First-principles data

## PbSe (lead selenide) [P21/m, #11], at p = 1.5 GPa
PBEsol results
frequency of the lowest Γ-point optical mode (negative values denote imaginary frequencies): 30.37 cm^-1

## K2RhH2F8 [P21/c, #14]
r2SCAN results
calculated smallest direct band-gap energy E_g,dir: 0.76 eV

## BaZn2(BO3)2 [P212121, #19]
r2SCAN results
vibrational contribution to the free energy at 50 K: 87 meV per atom
vibrational contribution to the free energy at 100 K: 85 meV per atom
vibrational contribution to the free energy at 200 K: 74 meV per atom
vibrational contribution to the free energy at 298 K: 56 meV per atom
vibrational contribution to the free energy at 600 K: -31 meV per atom
vibrational contribution to the free energy at 1000 K: -197 meV per atom

## SrNiPb2 [Cmcm]
TM results
calculated band gap: 0.0 eV

## Co2NiAl3 [C2/m, #12], -4.5% (001) biaxial strain
r2SCAN results
maximum distance from Co to its first-shell neighbors: 3.057 Å
out-of-plane strain normal to (001): 5.055 %

## NdCoSi [P4/nmm]
r2SCAN results
Nd 5d orbital occupancy per atom: 2.4
centroid of the occupied Nd 5d PDOS (E_F = 0): -2.07 eV
Co 3d orbital occupancy per atom: 7.9
centroid of the occupied Co 3d PDOS (E_F = 0): -2.09 eV
Si 3p orbital occupancy per atom: 3.0
centroid of the occupied Si 3p PDOS (E_F = 0): -3.05 eV

## Sr2InTaO6 [C2/m, #12], O-site N, 8j site at (0.04, 0.26, 0.3), most favorable growth conditions for the defect
r2SCAN with HSE06 band edges results
remark: further charges may be stable
E_f(q = +3, E_F = E_VBM): -1.55 eV
E_f(q = +2, E_F = E_VBM): -0.59 eV
E_f(q = +1, E_F = E_VBM): 1.25 eV
E_f(q = 0, E_F = E_VBM): 2.78 eV
E_f(q = -1, E_F = E_VBM): 4.81 eV

## Ba2Pd3Bi5 [Ibam, #72]
r2SCAN+rVV10 results
Bader volume averaged over Ba sites: 28.1 Å³
Bader volume averaged over Pd sites: 23.8 Å³
Bader volume averaged over Bi sites: 30.7 Å³

## Cs2Li2ThTe4 [C2/m, #12]
r2SCAN+rVV10 results
m_e*: 0.71 m0

## Pb3S2Se [C2/c], -1.6% biaxial strain in the (001) plane
r2SCAN+rVV10 results
calculated direct gap E_g,dir: 0.507 eV

## VAl [Cm]
PBEsol results
E_f: -0.2 eV/atom

## Nb2MnFe [Fm-3m, #225]
r2SCAN results
reflectivity at 450 nm: 58 %
reflectivity at 550 nm: 63 %
reflectivity at 633 nm: 62 %
reflectivity at 650 nm: 61 %

## MoPtAu [Cmmm, #65]
HSE06 results
bulk modulus: 230 GPa

## Rb2Zr3OF12 [R-3m, #166]
r2SCAN results
average phonon frequency of the Rb atoms: 83 cm^-1
average phonon frequency of the Zr atoms: 245 cm^-1
average phonon frequency of the O atoms: 498 cm^-1
average phonon frequency of the F atoms: 302 cm^-1

## spinel cadmium ferrite [Fd-3m, #227]
r2SCAN+U results
remark: without LO-TO splitting
highest-frequency Γ mode without LO–TO splitting: 664 cm^-1
observed: highest zone-centre phonon = 644 cm⁻¹ (powder, Raman)

## Ta3V4Sn [P4/mmm, #123]
r2SCAN results
V-site V_zz: -2.24 ×10²¹ V/m²
quadrupole asymmetry parameter for vanadium: 0.89
V quadrupolar coupling constant C_Q (absolute value): 2.82 MHz
highest-frequency V NQR line: 0.552 MHz
Sn-site V_zz: 1.98 ×10²¹ V/m²
quadrupole asymmetry parameter for tin: 0.00